Simulation summary

Calculations on P21/c HfO2(10-1) on Pnma Zr3N4(100) with r²SCAN+rVV10 yield a work of separation W_sep of 2.22 J m⁻², a shortest interatomic distance across the interface of 2.08 angstrom and an interface dipole of -0.101 eV. Calculations on CsIn(TeO₃)BrCl (space group P2₁/c) with r2SCAN yield a modulus of elasticity in shear of 9 GPa and a Young's modulus of 23 GPa. With PBEsol, we obtain for Sr₂AuO₂F (space group R-3m) a formation energy per atom of -2.38 eV atom⁻¹. With r2SCAN, we obtain for Sb₃AlN₃P (space group P3m1) (in the In₃AlN₃P lattice) a minimum optical phonon frequency ω_min at the Γ point (imaginary modes negative) of -89.82 cm^-1. With r2SCAN, we obtain for Mg₃Ag₅Sn (space group P6₃/mcm) an Ag 4d electron count per atom (filled states) of 9.9, an occupied Ag 4d band center relative to the Fermi level of -5.35 eV, a Sn 5s electron count per atom (filled states) of 1.6, an occupied Sn 5s band center relative to the Fermi level of -7.49 eV, a Sn 5p electron count per atom (filled states) of 3.5 and an occupied Sn 5p band center relative to the Fermi level of -3.66 eV. Calculations on ZrMoN₂ (space group Pnma) with r2SCAN yield a modulus of elasticity in shear of 161 GPa and a Young's modulus of 407 GPa. Calculations on PbHg₃F₈ (space group Pm-3m) with r2SCAN yield a computed minimum vertical gap between the valence and conduction bands of 2.82 eV and a computed E_g^SOC of 2.03 eV. With r²SCAN+rVV10, we obtain for C24H12Br2F8N6O2 (space group P-1) a ΔE_hull of 413 meV per atom, a cohesive energy (E_coh) of 5.01 eV atom⁻¹ and a density ρ of 2.02 g/cm^3. With r²SCAN with HSE06 band edges, we obtain for the point defect O_P in CdGa₄P₄S (space group R3m) (Wyckoff position 3a (0, 0, 0.05)) a (+1/0) donor level above the valence band of 1.28 eV, a (+1/0) donor level below the conduction band of 1.08 eV, a (0/−1) acceptor level above the valence band of 1.30 eV and a (0/−1) acceptor level below the conduction band of 1.06 eV. Calculations on MnNiIr₂ (space group P4/mmm) with r2SCAN yield a real relative permittivity (n² − k²) at 633 nm of -7.9 and an Im(ε) at 633 nm of 36. Calculations on LiAgI2Br6 (space group P-1) with r²SCAN+rVV10 yield a mean Bader basin volume V_Bader of Li of 3.9 Å^3, a mean Bader basin volume V_Bader of Ag of 18.4 Å^3, a mean Bader basin volume V_Bader of I of 38.8 Å^3 and a mean Bader basin volume V_Bader of Br of 34.6 Å^3. With HSE06, we obtain for cuprite (Cu₂O) (temperature: 300) a highest principal lattice thermal conductivity at 300 K from the Peierls–Boltzmann equation with the HSE06 hybrid functional of 8.06 W/m-K, an average lattice thermal conductivity without isotope scattering at 300 K from the Boltzmann transport equation using HSE06 of 8.19 W/m-K, a relative weight of the four-phonon channel in the scattering of phonons that carry heat, from HSE06-based Boltzmann transport at 300 K of 22.8 %, a Λ_50 at 300 K (phonon BTE, HSE06) of 12.9 nm, a 300 K lattice thermal conductivity (LTC) along a from the Peierls–Boltzmann equation using HSE06 of 8.06 W/m-K and a phononic thermal conductivity κ_ph parallel to the crystallographic b axis at 300 K from the BTE at the HSE06 level of 8.06 W/m-K. In the lab, Cu2O (Pn-3m) shows a thermal conductivity of 5.6 W/(m K) (single crystal, 300 K). With PBEsol, we obtain for GdSnN (space group P4/nmm) (remark: without LO-TO splitting) a highest Γ-point phonon frequency of 526 cm^-1. Calculations on Sc₂HfIr₃ (space group Cmmm) with r2SCAN yield a small-sphere absorption in water over the 400–700 nm range of 17 μm²/μm³ and a small-sphere absorption in water over the 700–1350 nm range of 4.0 μm²/μm³. With r²SCAN+rVV10 with HSE06 band edges, we obtain for monoclinic Ba₃P₁₄(10-1) deposited on hexagonal BaAgSb(10-12) a barrier height for holes going from the film to the substrate of -2.15 eV and a barrier height for electrons going from the substrate to the film of -0.07 eV. With an estimate of Ce³⁺'s light (r²SCAN+U ΔSCF and a learned potential's force constants, scaled to measurement), we obtain for Li4CaGd4Mg3Si4O16F8 (space group P1) an estimated Ce³⁺ 5d→4f emission energy of 2.32 eV. With r2SCAN, we obtain for V₂IrC (space group P6₃/mmc) a hyperbolic bandwidth of 0.00 eV and a mean interband ε″ (800–2500 nm) of 48. Calculations on LiCaTiTaO₆ (space group P-1) with r2SCAN yield a formation energy per atom of -3.17 eV atom⁻¹. With r²SCAN+U+rVV10, we obtain for Mg₂MnWO₆ (space group R3) a maximum local magnetic moment of 4.08 μB, a μ_0M of 0.00 T and an energy gain of the FM state over the most stable alternative spin configuration of -3 meV per magnetic atom. With r2SCAN, we obtain for Ti5AuAl2 (space group I4/mmm) a cell volume per atom of 16.6 A^3/atom. With a dielectric-dependent hybrid + SOC, we obtain for the interface of LaScO₃ with PbHf₀.₇₅Ti₀.₂₅O₃ grown on KNbO₃(001) (remark: this method failed a lab check: barrier for electrons) a barrier height for electrons going from the first layer to the second layer of -2.404 eV. Calculations on a (105) slab of SrPd₂As₂ (space group I4/mmm) with r2SCAN yield a specific surface energy of 0.72 J m⁻². With r2SCAN, we obtain for ScOsO4 (space group P21/c) a nearest-neighbour Os–O distance of 1.93 angstrom and a nearest-neighbour Sc–O distance of 2.07 angstrom. Calculations on RhNi₃Ag₂ (space group P1) with HSE06 yield a computed band gap E_g of 0.00 eV.